Computed values

Formula, Space group, System, Method, Remark, Result
Sc2MgPd4Sn, #166, -, DFT-r2SCAN, -, 3d-projected electron count per Sc site in the occupied bands 1.8; barycentre of the filled part of the Sc 3d band referenced to the Fermi energy -2.58 eV; 4d-projected electron count per Pd site in the occupied bands 9.4; barycentre of the filled part of the Pd 4d band referenced to the Fermi energy -3.47 eV; 5s-projected electron count per Sn site in the occupied bands 1.4; barycentre of the filled part of the Sn 5s band referenced to the Fermi energy -8.05 eV
NaBa3Sm3Si6O20, #40, -, r²SCAN shifted to the HSE06 gap, -, refractive index n along [100] at λ = 589 nm 1.69; refractive index for 589 nm light polarised parallel to the b-axis 1.70; refractive index at 589 nm for light polarized along c 1.70
Mg4TaPd5, #123, -, DFT-r2SCAN, -, avg. Im ε_inter for λ from 800 to 2500 nm 39
ScAuO2, #194, "+1% biaxial strain in the (0001) plane, other dimensions held", DFT-PBEsol, -, electron effective mass m* 0.63 m_e
rutile TaO2, P42/mnm, -, DFT-r2SCAN, -, "lowest plasma energy ħω_p over all polarisations 2.98 eV; principal plasma energy ratio ħω_p,mid/ħω_p,max 0.40; planar-surface αs 53 %; plasmonic figure of merit −ε′/ε″ at 555 nm 0.11; reflectance (555 nm) 36 %"
CaFe2O4-type BaLa2O4, -, -, DFT-r2SCAN, -, linear pressure coefficient of Eg -22.8 meV/GPa; theoretical change in band gap per unit volumetric strain 1.87 eV; theoretical volume deformation potential of the minimum direct band gap 1.36 eV; bulk modulus B 82.0 GPa
ZrNb4Mo, #12, -, DFT-r2SCAN, -, 4d-projected electron count per Zr site in the occupied bands 3.0; barycentre of the filled part of the Zr 4d band referenced to the Fermi energy -1.73 eV; 4d-projected electron count per Nb site in the occupied bands 4.2; barycentre of the filled part of the Nb 4d band referenced to the Fermi energy -1.70 eV; 4d-projected electron count per Mo site in the occupied bands 5.3; barycentre of the filled part of the Mo 4d band referenced to the Fermi energy -1.75 eV
Cs2SnGe3O9, P63/m, -, DFT-r2SCAN, -, hole effective mass mh* in the (001) plane 6.7 m_e; c-axis hole effective mass 2.2 m_e
Ba8Sr8Y8Al5Si3O37N3, #1, site: Y1, "PBEsol ΔSCF, scaled to measurement", -, estimated lowest 4f→5d absorption energy of Ce³⁺ 2.38 eV
Si5Ge3Sn2, #8, -, DFT-r2SCAN, -, shortest bond length from Sn to its first coordination sphere 2.585 Å; longest Sn–X distance (X = first-shell neighbor) 2.637 Å
Pd2Si, P4/nmm, "(100) surface, ending in Pd2Si over Pd2Si", DFT-r2SCAN, -, surface formation energy 1.37 J m⁻²
HfScAu8Zn2, #2, at 4.5 GPa, DFT-r2SCAN, without LO-TO splitting, highest optical phonon frequency at Γ 245 cm⁻¹
Li2SbBS4, #31, -, r²SCAN shifted to the HSE06 gap, -, refractive index n along [100] at λ = 589 nm 3.99; refractive index for 589 nm light polarised parallel to the b-axis 2.60; refractive index at 589 nm for light polarized along c 2.86
YScSi2O7, C2, -, DFT-r2SCAN, -, electron effective mass at 13° from [101] 1.9 m_e; effective electron mass in the b direction 2.1 m_e; electron effective mass at 8° from [10−1] 2.7 m_e
K2Li2SSe, P4mm, "N substituting for S, 1 in 4", DFT-PBEsol, -, theoretical energy separation between the highest filled and lowest empty states 0.312 eV
AgBiS2, #166, -, DFT-r2SCAN, -, K0 68 GPa
C42H22N8O2, #5, -, r²SCAN+rVV10 shifted to the HSE06 gap, -, static refractive index n(0) 1.93; optical dielectric constant 3.74; refractive index at 589 nm 1.96; long-wavelength birefringence 0.373; optical birefringence at 589 nm 0.563; absorption threshold for vertical transitions at α = 1 μm⁻¹ 1.52 eV
MgNi2Ir, #65, -, DFT-r2SCAN, "metallic, and in good metals electrons carry most of the heat", Pugh's ductility index (B/G) 2.24; longitudinal acoustic velocity 5.34 km/s; transverse acoustic velocity 2.82 km/s; average acoustic velocity 3.16 km/s; ΘD 404 K; amorphous limit of the lattice thermal conductivity 1.1 W/m-K
LaRhAl4Ge2, #123, -, DFT-r2SCAN, -, 3p-projected electron count per Al site in the occupied bands 2.0; barycentre of the filled part of the Al 3p band referenced to the Fermi energy -4.06 eV; 4s-projected electron count per Ge site in the occupied bands 1.2; barycentre of the filled part of the Ge 4s band referenced to the Fermi energy -9.43 eV; 4p-projected electron count per Ge site in the occupied bands 2.9; barycentre of the filled part of the Ge 4p band referenced to the Fermi energy -3.86 eV
NiVAsO6, #163, -, r²SCAN+U, -, mean Ni spin magnetic moment including the spin polarization it induces 2 μ_B
In2Ta3Cl9, #12, -, r²SCAN+rVV10 shifted to the HSE06 gap, -, "n (λ = 589 nm, E at 46° to a) 2.49; refractive index for 589 nm light polarised parallel to the b-axis 3.04; refractive index n for 589 nm light polarised at 18° to the c axis 3.14"
Na2GaTiCl6, #1, -, r²SCAN+U+rVV10, -, shortest Ti–Cl bond length 2.41 Å; shortest Na–Cl bond length 2.72 Å; shortest Ga–Cl bond length 2.78 Å
OsSe2, Pnnm, (100) surface, DFT-r2SCAN, -, surface formation energy 1.41 J m⁻²
BaLaAg10, Pmmm, -, DFT-r2SCAN, -, C11 122 GPa; C12 59.4 GPa; C13 54.8 GPa; C22 91.9 GPa; C23 53.8 GPa; C33 95.1 GPa